According to r2SCAN meta-GGA, KPr(SeO₄)₂ in P2₁/c, No. 14 (at 300 K) has a frequency below which heat is carried (50%) of 40 cm-1 and a frequency below which heat is carried (90%) of 132 cm-1.
At the r²SCAN+U level, FeTe₂O₅ in Pna2₁, No. 33 shows an electrons per atom (filled shells, O 2p) of 5.0 and a band centre from the valence band top (filled shells, O 2p) of -4.29 eV.
At the r2SCAN meta-GGA level, CrFe₂GaC in P4/mmm, No. 123 shows a wavelength (dip in reflectance) of 390 nm and a reflectance (dip in reflectance) of 40 %.
At the r²SCAN + spin-orbit coupling level, YCrBr₆ in C2, No. 5 shows an orbital moments (spins along b, Cr) of 0.016 μB.
According to r²SCAN shifted to the HSE06 gap, V₂CoRhGe₂ in Pm, No. 6 has a calculated onset above band gap of 0.30 eV, an onset of direct absorption at 10 per μm of 2.02 eV, a direct absorption at 589 nm of 24 per μm and an efficiency of an ideal solar cell 0.5 μm thick by direct absorption of 24.6 %.
At the r2SCAN meta-GGA level, 6H-perovskite Ba₃HoRu₂O₉ shows a mean Bader basin volume (Ba) of 22.7 Å³, a mean Bader basin volume (Ho) of 12.3 Å³, a mean Bader basin volume (Ru) of 9.9 Å³ and a mean Bader basin volume (O) of 13.1 Å³.
According to MS-PBEl, chalcopyrite MgSiP2 in I-42d (+3% uniaxial strain along [100], other dimensions held) has a calculated band gap of 1.75 eV. In experiments on unstrained MgSiP2 (chalcopyrite, I-42d), the band gap is 2.34 eV (UV-vis-NIR transmittance).
At the r2SCAN meta-GGA level, IrV2Te6 in C2/m shows a volume of 24.9 Å³ per atom.
At the r2SCAN meta-GGA level, Ca₄YAg₅ in P4/mmm, No. 123 shows a states at the Fermi level of 0.79 per eV per atom.
At the r2SCAN meta-GGA level, Ta₄MnCo in I422, No. 97 shows a states at Fermi level with spin-orbit coupling of 0.87 per eV per atom and a cohesive energy with spin-orbit coupling of 6.39 eV/atom.
At the r2SCAN meta-GGA level, Ba₃RhZn₃ in C2/m, No. 12 shows an electrons per atom (filled shells, Ba 5p) of 6.0, a band centre from the Fermi level (filled shells, Ba 5p) of -14.12 eV, an electrons per atom (filled shells, Rh 4d) of 9.0, a band centre from the Fermi level (filled shells, Rh 4d) of -1.84 eV, an electrons per atom (filled shells, Zn 3d) of 10 and a band centre from the Fermi level (filled shells, Zn 3d) of -7.26 eV.
According to r²SCAN+rVV10, the P6₃/mmc NiSb (10-10)/Pnma BaCu₂Se₂ (001) interface has a shortest distance across of 2.41 Å.